First-principles data

formula & space group & case & method & remark & result & measured \\
\hline
Ta2NbSb & P4_2/mmc, No. 131 & - & r2SCAN & - & modulus of rigidity (G) 90.9 GPa; modulus of elasticity in tension 236 GPa; Poisson's ratio (μ) 0.30; density 13.1 g/cm³; bulk modulus B 193 GPa; universal anisotropy 0.46 & - \\
Fr2Ag2TiSe4 & C222, No. 21 & - & r2SCAN+rVV10 & - & V/N 31 A^3/atom & - \\
C5H6IN3O2 & P2_12_12_1, No. 19 & - & r2SCAN+rVV10 & - & carbon 2p occupation number per atom 2.5; occupied C 2p band center relative to the valence band maximum -5.80 eV; hydrogen 1s occupation number per atom 0.5; occupied H 1s band center relative to the valence band maximum -7.12 eV; oxygen 2p occupation number per atom 4.4; occupied O 2p band center relative to the valence band maximum -4.08 eV & - \\
HfPbGe2O8 & Cmm2, No. 35 & - & PBEsol & - & average electron effective mass 0.22 m_e & - \\
double perovskite Ca2CrReO6 & - & - & r2SCAN+U & - & Cr local moment 2.29 μ_B; Re local moment -0.84 μ_B & - \\
Ir4Ga8B & I4_1/acd, No. 142 & - & r2SCAN & - & worst-axis ρ0λ 75.3 ×10⁻¹⁶ Ω m² & - \\
Cu6ScO8 & Fm-3m, No. 225 & - & r2SCAN & - & ratio of bulk modulus to shear modulus 3.56; longitudinal sound velocity vL 6.53 km/s; shear wave velocity 2.95 km/s; average acoustic velocity 3.33 km/s; Debye temperature θD 427 K; κph,min 1.3 W/mK & - \\
La4GeSb2 & I-42d & - & r2SCAN+rVV10 & - & spin contribution to the total magnetic moment with SOC 1.38 μB per formula unit & - \\
InCoGaF6 & C2, No. 5 & - & HSE06 & doubtful: two programs disagree under PBEsol & largest on-site spin moment 2.740 μ_B & - \\
Al6P3As2Sb & Pmm2, No. 25 & - & PBEsol & - & enthalpy of formation -0.4 eV/atom & - \\
FeF2 & Pbca, No. 61 & - & r2SCAN+U & - & AFM ordering temperature (TN) 31 K; mean-field estimate of the ordering temperature 44 K; Curie–Weiss temperature -69 K; bandwidth of the spin-wave dispersion 7.2 meV; fastest spin-wave speed 2.8 km/s; min. magnon speed 1.4 km/s & FeF2 (P42/mnm): highest magnon energy 9.79 meV (by inelastic neutron scattering); FeF2 (phase not stated): Curie-Weiss temperature -117 K (body-centred tetragonal magnetic ion lattice); FeF2 (rutile, P42/mnm): Néel temperature 78.5 K \\
NbTaCo & Imma, No. 74 & same cell size and shape as NbTaV & MACE-MPA-0 (machine-learned potential) & - & lowest zone-centre optic mode frequency (negative when imaginary) 46.12 cm⁻¹ & - \\
Ca3RuInP4 & Cc, No. 9 & - & r2SCAN & - & enthalpy of formation -0.9 eV/atom & - \\
LiPrO2 & P2_1/c, No. 14 & fluorine-for-oxygen substitution, Wyckoff 4e, x = 0.07, y = 0.63, z = 0.8 & HSE06 & further charges may be stable; 4f levels left out & donor level (+1/0) above Ev 4.56 eV; donor ionization energy (+1/0) 0.39 eV & - \\
NaSi & C2/c, No. 15 & - & r2SCAN & - & density 1.81 g/cm³; ΔE vs. competing phases -63 meV atom⁻¹; crystal binding energy relative to isolated atoms 2.95 eV/atom & - \\
Rb2GaPuBr6 & P21/c & - & r2SCAN+U & - & enthalpy of formation -1.7 eV/atom & - \\